formula & space group & case & functional & remark & result & experimental value \\
\hline
monoclinic PbAcO2F & P2_1/m & - & DFT-r2SCAN & - & cell volume per atom 21.5 Å3/atom & - \\
hexagonal lanthanum aluminum vanadium selenide La3AlVSe7 & P6_3 & - & r2SCAN+rVV10 & - & C11 90.8 GPa; C12 26.0 GPa; C13 46.1 GPa; C33 62.8 GPa; C44 34.2 GPa & - \\
3R-molybdenum(IV) selenide & R3m & - & rev-vdW-DF2 & - & lowest optical phonon frequency at Γ (imaginary shown as negative) 165.0 cm-1; direction-averaged lattice contribution to the thermal conductivity at room temperature 29.20 W/m·K; lattice thermal conductivity perpendicular to the c axis at room temperature 42.33 W/m·K; κL along the c axis at room temperature 2.924 W/m·K; isotropic average of the lattice thermal conductivity tensor at room temperature in the absence of isotopic disorder 31.81 W/m·K & MoSe2 (P63/mmc): thermal conductivity = 30 W/(m K) (in the basal plane, 295 K, frequency-domain magneto-optical Kerr effect), thermal conductivity = 35 W/(m K) (in the basal plane, 295 K, time-domain thermoreflectance), thermal conductivity = 2.5 W/(m K) (along c, 295 K, time-domain thermoreflectance) \\
NpCo2 & R3m & - & DFT-r2SCAN & - & ρ_calc 13.2 g/cc & - \\
Sc2CO & R-3m & - & DFT-r2SCAN & - & cell volume per atom 12.0 Å3/atom & - \\
monoclinic Ag2Al2TeS3 & C2 & (110) face, S termination above Al, from the bulk band edges & DFT-r2SCAN & - & E_vac − E_VBM 6.14 eV & - \\
monoclinic LiNi2O(PO4) & Cc & - & r2SCAN+U & - & maximum atomic magnetic moment μ_max 1.70 μB; net magnetization 0.00 T; min(E_non-FM) − EFM -8 meV per magnetic atom & - \\
amorphous (Nb2O5)0.46(TiO2)0.54 & - & - & r2SCAN+rVV10 & a learned potential made the glass & high-frequency relative permittivity (ε∞) 5.02; static relative permittivity 28.7 & - \\
trigonal lanthanum chromium tungsten oxide LaCrWO6 & P-31c & - & r2SCAN+U & - & μ_Cr 2.43 μB; μ_W 0.03 μB & - \\
hexagonal Zr3Pt3Ge2Si & P-62m & - & r2SCAN+rVV10 & - & E_form -1.09 eV per atom & - \\
SrCa3Te2S2 & Cmmm & - & DFT-r2SCAN & - & hole eff. mass (directional harmonic avg.) 0.413 m0; largest normal-mode wavenumber at the simulation cell's Brillouin-zone center 263.5 cm-1; enthalpy of mixing ΔH_mix from the Cmmm end members SrCa3S4 and SrCa3Te4 100.5 meV per atom & - \\
tetragonal Na2CdOF2 & I4/mmm & - & r2SCAN+rVV10 & - & E_form -2.38 eV per atom & - \\
orthorhombic indium aluminum selenide InAlSe3 & Cmc2_1 & (010)-plane biaxial strain: +3% & DD-RSH-CAM & - & computed smallest direct gap 2.085 eV & - \\
orthorhombic strontium cobalt arsenide SrCoAs2 & Cmcm & - & r2SCAN+SOC & - & magnetocrystalline anisotropy constant 0.21 MJ/m³ & - \\
hexagonal tantalum diboride & P6_3/mmc & - & PET-OMat-S (machine-learned potential) & - & K0 266 GPa & TaB2 (AlB2-type hexagonal, P6/mmm): bulk modulus = 336.3 GPa (powder, equation of state from high-pressure X-ray diffraction) \\
tetragonal ZrPd2 intermetallic & I4/mmm & lattice parameters set to TiPd2 values & r2SCAN+D3(BJ)-ATM & doubtful & ⟨vF⟩ 4.192 10⁵ m/s & - \\
trigonal magnesium scandium zirconium nitride MgScZrN3 & P3m1 & - & DFT-HSE06 & - & computed E_gap 1.87 eV & - \\
CdxMn1−xSe (x = 0.5) & P6_3mc & random alloy & r2SCAN+rVV10 & - & cell volume per atom 26.5 Å3/atom & - \\
rhombohedral zirconium aluminum oxide Zr6AlO & R-3 & - & DFT-r2SCAN & - & σ_abs/V for a small spherical nanoparticle in water at λ = 400–700 nm 14 μm²/μm³; σ_abs/V for a small spherical nanoparticle in water at λ = 700–1350 nm 4.5 μm²/μm³ & - \\
tetragonal ZrAu intermetallic & P4/mmm & - & DFT-r2SCAN & - & Im ε_inter at ħω = 3 eV 7.2; Im ε_inter at ħω = 5 eV 8.3 & - \\
a-Si0.9Mg0.1O1.9 on top of Si & - & - & r2SCAN with hybrid band edges & a learned potential made the glass; this method failed its lab check & conduction-band offset (Si0.9Mg0.1O1.9 minus Si) 2.209 eV; valence-band offset (Si minus Si0.9Mg0.1O1.9) 5.541 eV & - \\
trigonal nickel palladium vanadium oxide NiPdV2O8 & P-3m1 & - & r2SCAN+U & - & pressure derivative of the band gap 5.9 meV/GPa; computed volume deformation potential of the band gap aV -0.69 eV; computed V(∂Eg^dir/∂V) -0.89 eV; d ln M/d ln V -0.10; K 116 GPa & - \\
monoclinic Rh3Pd2Pt4 intermetallic & C2/m & - & DFT-r2SCAN & - & Curie temperature 501 K; T_MFA 669 K; Weiss temperature θW 582 K; magnon band width 978 meV & - \\
hexagonal Y3CuSiS7 & P6_3 & substitutional Mg on the Y site & r2SCAN with HSE06 band edges & further charges may be stable & emission bandwidth at room temperature for electron capture by a center of charge 0 0.33 eV & - \\
hexagonal NbIrGa intermetallic & P-62m & - & DFT-r2SCAN & - & cell volume per atom 15.5 Å3/atom & - \\
triclinic titanium nitride Ti5N4 & P-1 & - & DFT-r2SCAN & - & cell volume per atom 10.5 Å3/atom & - \\
monoclinic yttrium oxide fluoride & P2_1/c & holes & HSE06+SOC & - & Seebeck coefficient S at T = 900 K and doping concentration 1e+18 cm⁻³ 858 μV K⁻¹; Seebeck coefficient S at T = 900 K and doping concentration 1e+19 cm⁻³ 659 μV K⁻¹; Seebeck coefficient S at T = 900 K and doping concentration 1e+20 cm⁻³ 461 μV K⁻¹; Seebeck coefficient S at T = 900 K and doping concentration 1e+21 cm⁻³ 262 μV K⁻¹ & - \\
SrZn2As2(0001)/SbI3(0001) & - & - & r2SCAN+rVV10 with HSE06 band edges & - & valence-band offset (SrZn2As2 minus SbI3) 2.20 eV; conduction-band offset (SrZn2As2 minus SbI3) 1.10 eV & - \\
monoclinic indium manganese fluoride InMnF3 & C2/m & (100) face, 21.6-Å-thick slab & r2SCAN+rVV10 & not the ground state & largest single-site spin moment (m_max) 4.362 μB & - \\
K2PbSnO4 & Pmn21 & - & DFT-r2SCAN & - & r2SCAN-calculated gap in the absence of spin-orbit effects 3.00 eV & - \\
orthorhombic AlPt intermetallic & Pmma & lattice parameters set to CoPt values & DFT-r2SCAN & - & average nearest-neighbor distance 2.576 Å; average of the 12 shortest interatomic distances from the Al site 2.676 Å & - \\
amorphous Ti15Bi9Si5Te71 oxide & - & - & r2SCAN with HSE06's shift & a learned potential made the glass & computed optical band gap (Tauc) 3.627 eV; real part of the refractive index at 633 nm 2.213 & - \\